Simulation summary

## Sr2GeSe4 (space group Ama2)
HSE results
calculated minimum direct band gap: 2.70 eV
calculated electronic band gap Eg with SOC included: 2.58 eV
experimental value: band gap = 2.0 eV (optical)

## O8PdSn2Sr2 (space group C2/m)
r²SCAN results
calculated minimum direct band gap: 2.43 eV
calculated electronic band gap Eg with SOC included: 2.43 eV

## Cl3HgTl (space group Pnma)
B3LYP results
remark: it relaxed far from the starting structure
calculated minimum direct band gap: 4.33 eV
experimental value: band gap = 2.74 eV (single crystal, 292 K, optical absorption edge)

## CuGdS2 (space group P21/c)
HSE results
calculated minimum direct band gap: 2.19 eV